Calculated properties

* MnIr5Al4 (P4/mmm): r2SCAN meta-GGA bulk modulus B 243 GPa
* Hf2Ti (Pnma): r2SCAN meta-GGA bare conduction-electron plasma energy Ep 2.03 eV, minimum unscreened ħω_p over polarizations 1.94 eV, energy of the lowest plasmon mode 16.43 eV, Q_LSP (−ε′/ε″) at 633 nm 0.02, percentage of solar radiation absorbed by an opaque slab 39 %, VLT (10 nm film) 17 %
* InRuI6 (C2): r2SCAN+rVV10 magnetic moment on the ruthenium atom 0.73 μB
* Bi2O2Se (C2/c), (100) surface, 8.3 Å film: r2SCAN meta-GGA surface electron affinity χ 2.62 eV
* K3Ce2ScSe6 (C2/m): r2SCAN+rVV10 Sc-site Vzz 0.057 ×10²¹ V/m², EFG asymmetry (Sc) 0.35, absolute value of eQV_zz/h at the scandium nucleus 0.303 MHz, highest nuclear quadrupole resonance frequency of scandium 0.064 MHz
* HfTi4N (P-1), neutral Ti vacancy defect (13-fold site), 36-site supercell: DFT (PBEsol) density of states N(E) averaged over approximately EF ± 0.4 eV 0.989 states/eV per atom
* HfTi3C4 (Pm-3m): r2SCAN meta-GGA elastic stiffness C11 519 GPa, elastic stiffness C12 121 GPa, elastic stiffness C44 183 GPa
* Y4Mg3Ru2 (P2/m): r2SCAN meta-GGA average QTAIM atomic volume of Y 20.5 Å^3, average QTAIM atomic volume of Mg 23.4 Å^3, average QTAIM atomic volume of Ru 36.7 Å^3
* Mn3Ti3Sn2O16 (Cm): r2SCAN+U shifted to the HSE06 gap n(589 nm) at 3° from c 2.19, refractive index nearly perpendicular to (100) at a wavelength of 589 nm 2.38, refractive index n along [010] at λ = 589 nm 2.40
* Cs2NiBr5 (I4mm): r2SCAN+U+rVV10 absolute value of eQV_zz/h at the nickel nucleus 12.4 MHz, highest nuclear quadrupole resonance frequency of nickel 6.18 MHz
* stannite-type Cu2CdSnSe4, using the r²SCAN-relaxed structure: TASK theoretical energy band gap 0.30 eV [measured: band gap 0.94 eV (stannite, 300 K, direct, average or recommended value)]
* CaIn2Ir4Ge4, thin (001)-oriented layer, about 13 Å thick, orientation given in the ordered crystal's axes, with tin in place of the outermost germanium: r2SCAN meta-GGA density of states N(E) averaged over approximately EF ± 0.2 eV 0.400 states/eV per atom
* cubic Rb2PdI6 (111), thickness t = 19.1 Å: HSE06 hybrid DFT theoretical Eg (direct) 0.773 eV
* Na4Sc3PuS8 (R-3m): r2SCAN shifted to the HSE06 gap theoretical absorption onset relative to the band gap 0.10 eV, lowest photon energy with direct absorption coefficient α_dir ≥ 10 μm⁻¹ 2.77 eV, direct optical absorption coefficient α at λ = 589 nm 2.1 per μm, ideal solar cell efficiency for a 0.5 μm thick absorber with direct absorption only 22.0 %
* CrFeCoSi (F-43m): DFT (PBEsol) density of states N(E) averaged over approximately EF ± 0.2 eV 0.732 states/eV per atom, average Fermi velocity 1.489 10⁵ m/s, spin polarization around the Fermi energy 98.84 %, largest single-site spin moment (m_max) 1.547 μB
* Y3Ni2Ge3 (Cmcm): r2SCAN meta-GGA average QTAIM atomic volume of Y 15.7 Å^3, average QTAIM atomic volume of Ni 17.2 Å^3, average QTAIM atomic volume of Ge 23.5 Å^3
* BaPd2In3 (Cmcm): r2SCAN meta-GGA imaginary part of the interband dielectric function at 3 eV 10, imaginary part of the interband dielectric function at 5 eV 5.2
* Sr2Bi2O2Se3 (C2/m): HSE06 hybrid DFT volume per atom 24.8 Å3/atom [measured: Sr2Bi2O2Se3 (P21/c): volume 24.33 Å³/atom (295 K, diffraction)]
* LiTa2SbO8 (Cmmm): r2SCAN meta-GGA average QTAIM atomic volume of Li 3.1 Å^3, average QTAIM atomic volume of Ta 9.1 Å^3, average QTAIM atomic volume of Sb 8.7 Å^3, average QTAIM atomic volume of O 13.2 Å^3
* Zn2CrF6 (P21/c): r2SCAN+U shifted to the HSE06 gap theoretical absorption onset relative to the band gap 0.39 eV, lowest photon energy with direct absorption coefficient α_dir ≥ 10 μm⁻¹ 7.92 eV, direct optical absorption coefficient α at λ = 589 nm 0.00 per μm, ideal solar cell efficiency for a 0.5 μm thick absorber with direct absorption only 5.0 %
* RuIrCu3Al5 (Cm): MACE-MPA-0 (machine-learned potential) bulk modulus B 121 GPa
* Ti2GeO6 (P42/mnm): r2SCAN+U+rVV10 formation energy -2.83 eV/atom
* HfFe4Cu (F-43m): r2SCAN meta-GGA dNN(Fe–Fe) 2.41 Å, nearest-neighbour bond length d(Fe–Cu) 2.84 Å, nearest-neighbour bond length d(Hf–Fe) 2.84 Å
* BaIn3Ga (I4mm): r2SCAN meta-GGA imaginary part of the interband dielectric function at 3 eV 14, imaginary part of the interband dielectric function at 5 eV 4.1